DFT (r2SCAN) gives LaMg2TaN4 (space group Pmn21) (remark: without LO-TO splitting) a maximum zone-center phonon frequency (no LO-TO splitting) of 840 cm⁻¹. DFT (r2SCAN) gives La3ZnIn2 (space group P4/mmm) (+2.25% biaxial strain in the (001) plane) (remark: without LO-TO splitting) a maximum zone-center phonon frequency (no LO-TO splitting) of 111 cm⁻¹. DFT (PBEsol) predicts that YBaCuFeO5 (space group P4mm) (+2% [001] uniaxial strain) (remark: not the ground state; without LO-TO splitting) has a maximum zone-center phonon frequency (no LO-TO splitting) of 598 cm⁻¹. As measured, unstrained YBaCuFeO5 (alloy, P4/mmm) has a highest zone-centre phonon of 675 cm⁻¹ (300 K, Raman). DFT-LDA predicts that La3YO (space group Pm-3m) (remark: without LO-TO splitting) has a maximum zone-center phonon frequency (no LO-TO splitting) of 309 cm⁻¹. DFT-LDA predicts that hexagonal GaS (under +3.38% shear between [1-100] and [11-20]) (remark: without LO-TO splitting) has a maximum zone-center phonon frequency (no LO-TO splitting) of 376 cm⁻¹. Measurements on unstrained GaS (hexagonal layered, P63/mmc) find a highest zone-centre phonon of 360 cm⁻¹ (300 K, Raman spectroscopy). r2SCAN+D4 gives KAgO2 (space group C2/c) (remark: without LO-TO splitting) a maximum zone-center phonon frequency (no LO-TO splitting) of 598 cm⁻¹. MACE-MPA-0 (machine-learned potential) gives Hf3WCN3 (space group Amm2) (remark: without LO-TO splitting) a maximum zone-center phonon frequency (no LO-TO splitting) of 563 cm⁻¹. DFT (PBEsol) predicts that ZrPtSn (space group F-43m) (remark: without LO-TO splitting) has a maximum zone-center phonon frequency (no LO-TO splitting) of 193 cm⁻¹. DFT (r2SCAN) predicts that CuP2 (space group P21/c) (remark: without LO-TO splitting) has a maximum zone-center phonon frequency (no LO-TO splitting) of 491 cm⁻¹. In experiments on CuP2 (monoclinic, P21/c), the highest zone-centre phonon is 496 cm⁻¹ (film, 300 K, Raman). SevenNet-l3i5 (machine-learned potential) predicts that Pb4GeS4Se (space group R3m) (in the Pb4SnS4Se lattice) (remark: without LO-TO splitting) has a maximum zone-center phonon frequency (no LO-TO splitting) of 227 cm⁻¹. PET-MAD-S 1.6 (machine-learned potential) gives Ca3La2 (space group R-3m) (remark: without LO-TO splitting) a maximum zone-center phonon frequency (no LO-TO splitting) of 158 cm⁻¹. DFT (r2SCAN) predicts that C16 Zr2Ni (space group I4/mcm) (+2.25% uniaxial strain along [110], other dimensions held) (remark: without LO-TO splitting) has a maximum zone-center phonon frequency (no LO-TO splitting) of 200 cm⁻¹. vdW-DF2 predicts that 1T-ZrSe2 (space group P-3m1) (remark: without LO-TO splitting) has a maximum zone-center phonon frequency (no LO-TO splitting) of 221 cm⁻¹. r2SCANh gives PbTi3O7 (space group I-4m2) (remark: without LO-TO splitting) a maximum zone-center phonon frequency (no LO-TO splitting) of 650 cm⁻¹. DFT (r2SCAN) predicts that arsenopyrite (FeAsS) (under an applied pressure of 1.5 GPa) (remark: without LO-TO splitting) has a maximum zone-center phonon frequency (no LO-TO splitting) of 461 cm⁻¹. hybrid DFT (HSE06) gives In3AlPAs3 (space group Pmm2) (remark: without LO-TO splitting) a maximum zone-center phonon frequency (no LO-TO splitting) of 382 cm⁻¹. DFT (r2SCAN) gives anatase TiO2 (space group I41/amd) (remark: without LO-TO splitting) a maximum zone-center phonon frequency (no LO-TO splitting) of 639 cm⁻¹. In experiments on it, the highest zone-centre phonon is 639 cm⁻¹ (anatase, powder, Raman). DFT-LDA predicts that B2 PdCu ((111) plane strained biaxially by -1%) (remark: without LO-TO splitting) has a maximum zone-center phonon frequency (no LO-TO splitting) of 242 cm⁻¹. MACE-MPA-0 (machine-learned potential) gives KAlSnPbO6 (space group R3) (remark: without LO-TO splitting) a maximum zone-center phonon frequency (no LO-TO splitting) of 646 cm⁻¹. DFT (PBEsol) predicts that Pb3ZnSeTe3 (space group Pm) (remark: without LO-TO splitting) has a maximum zone-center phonon frequency (no LO-TO splitting) of 218 cm⁻¹. DFT (r2SCAN) predicts that LaSnSbO6 (space group P312) (remark: without LO-TO splitting) has a maximum zone-center phonon frequency (no LO-TO splitting) of 671 cm⁻¹. PET-OMAD-S (machine-learned potential) predicts that Y2C3N6 (space group C2/m) (-4.5% biaxial strain in the (001) plane) (remark: without LO-TO splitting) has a maximum zone-center phonon frequency (no LO-TO splitting) of 2121 cm⁻¹. optPBE-vdW predicts that ScZrN2 (space group P4/mmm) (-1% [110] uniaxial strain) (remark: without LO-TO splitting) has a maximum zone-center phonon frequency (no LO-TO splitting) of 512 cm⁻¹. DFT (r2SCAN) predicts that NaCuGaBO4 (space group I-4) (remark: without LO-TO splitting) has a maximum zone-center phonon frequency (no LO-TO splitting) of 873 cm⁻¹.